Computed values

KBiS2 (space group R-3m); HSE06@PBE; calculated smallest valence-to-conduction band gap at the same k-point: 2.458 eV; vs experiment: KBiS2 (alloy, Fm-3m): band gap = 1.23 eV (diffuse reflectance)